Bi2AsS2 [C2/m] | r2SCAN + spin-orbit coupling (remark: The undoped crystal's own electrons and holes change the coefficient by 10 μV/K or more up to 10¹⁹ per cm³ at 300 K, up to 10¹⁹ at 600 K and up to 10²⁰ at 900 K, and the second set's often at heavier doping and lower temperature too. Those values, of which some even have their sign reversed, hang on the gap, and on giving electrons and holes the same relaxation time. r2SCAN usually makes a gap too narrow. HSE06 gives these bands a gap of 0.12 eV) | undoped Seebeck coefficient (300 K): -27 μV/K | undoped Seebeck coefficient (600 K): -34 μV/K | undoped Seebeck coefficient (900 K): -47 μV/K
ZrScGe2 [Amm2, no. 38] | DFT-r2SCAN | nearest neighbours (Ge–Ge): 2.66 Å | nearest neighbours (Sc–Ge): 2.73 Å | nearest neighbours (Zr–Ge): 2.76 Å
InTeS [Cmcm, no. 63], at 4.5 GPa | MACE-MPA-0 (machine-learned potential) | volume: 24.9 Å³ per atom
SnZn5La6 [Cmmm, no. 65] | DFT-r2SCAN (remark: metallic, and in good metals electrons carry most of the heat) | bulk over shear modulus: 2.34 | longitudinal sound speed: 3.44 km/s | transverse sound speed: 1.80 km/s | mean sound speed: 2.01 km/s | Debye temperature: 198 K | minimum lattice thermal conductivity: 0.43 W/(m K)
AsIO5 [C2/c, no. 15] | DFT-HSE06 | volume: 11.8 Å³ per atom
W11O4N16 [Cm, no. 8] | DFT-HSE06 | calculated least direct gap: 0.93 eV | density: 12.06 g/cm³ | energy above competing phases: 60 meV/atom
Li6Sn4O11 [P-1] | DFT-r2SCAN | energy above hull: 41 meV/atom | cohesive energy: 4.55 eV/atom | density: 5.11 g/cm³ | formation energy with spin-orbit coupling: -1.988 eV/atom
NaAgC2O6 [R-3, no. 148] | DFT-r2SCAN | field gradient Vzz (C): 2.82 ×10²¹ V/m² | field gradient's asymmetry (C): 0.00 | field gradient Vzz (O): 10.8 ×10²¹ V/m² | field gradient's asymmetry (O): 0.76 | quadrupole coupling size (O): 6.66 MHz | highest NQR line (O): 1.83 MHz
(001) SrP7 surface [P21/c, no. 14], P-terminated, with P, P, P, P and P beneath, from the bulk band edges | DFT-HSE06 | surface electron affinity: 4.07 eV
AgYSe2 [R-3m, no. 166] | r2SCAN+rVV10 | nearest neighbours (Ag–Se): 2.45 Å | nearest neighbours (Y–Se): 2.85 Å
CuH4P2O4 [Pbca, no. 61] | r2SCAN+rVV10 | volume: 10.3 Å³ per atom [measured: volume = 10.83 Å³/atom (270 K, diffraction)]
LiPN2 [I-42d, no. 122] | DFT-r2SCAN | rms displacement along one axis at 298 K (Li): 0.101 Å | rms displacement along one axis at 298 K (P): 0.051 Å | rms displacement along one axis at 298 K (N): 0.064 Å
Zr2O9As2 [Cmce, no. 64] | DFT-r2SCAN | mean Bader charge (Zr): 2.77 e | mean Bader charge (As): 2.91 e | mean Bader charge (O): -1.26 e
Ca2MgWO6 [P21/c] | DFT-HSE06 | electronic permittivity: 3.87 | refractive index: 1.97 | birefringence: 0.024 | reflectance below the gap: 0.106 | electronic polarisability: 13.5 Å³ per formula unit
PaGaIn2Br8 [P2/m, no. 10] | r2SCAN+rVV10 | energy above hull: 107 meV/atom | cohesive energy: 3.32 eV/atom | density: 4.38 g/cm³ | formation energy with spin-orbit coupling: -1.074 eV/atom
Sn2Ni3Se2 [R-3m, no. 166] | DFT-r2SCAN | plasma frequency: 3.43 eV | rms Fermi velocity: 3.89 ×10⁵ m/s | resistivity times mean free path: 17.9 ×10⁻¹⁶ Ω m² | lowest plasma frequency: 2.61 eV | highest plasma frequency: 3.77 eV | resistivity times mean free path along best axis: 14.8 ×10⁻¹⁶ Ω m²
Ru3FeO6 [Cmmm, no. 65], 99Ru Mössbauer effect | DFT-r2SCAN | mean isomer shift against Ru metal: -0.35 mm/s
CS2 [R-3c], at 8 GPa | r2SCAN+D3(BJ) | lowest optical phonon at the zone centre (negative if imaginary): 40.48 cm⁻¹
RaO, (11-20)-cut slab, about 12 Å thick | HSEsol+SOC | electron affinity: 0.74 eV
BeHg2Te3 [Cmc21, no. 36], Li substituting for Hg (Li_Hg) | DFT-HSE06 | transition level above valence band (0/-1): 0.02 eV | transition level below conduction band (0/-1): 1.20 eV
PtLaCa2O6 [P21/c, no. 14] | DFT-r2SCAN | resistivity times mean free path along worst axis: 191 ×10⁻¹⁶ Ω m² | spin polarisation of current: -100 %
Al2Zn2La [I4/mmm, no. 139] | DFT-r2SCAN | nearest neighbours (Zn–Al): 2.57 Å | nearest neighbours (La–Al): 3.33 Å
Ta2WSiC4 [P3m1], +2.25% biaxial strain in the (0001) plane | DFT-r2SCAN | density of states within about 0.2 eV of the Fermi level: 0.491 states/eV per atom | energy relative to the unstrained cell: 12.83 meV/atom | mean in-plane stress, positive in tension: 6.560 GPa
Pd8PtAl2 [C2/m] | DFT-r2SCAN | colour CIELAB (L*): 84 | colour CIELAB (a*): 0.00 | colour CIELAB (b*): 4 | colour CIELAB (C*): 4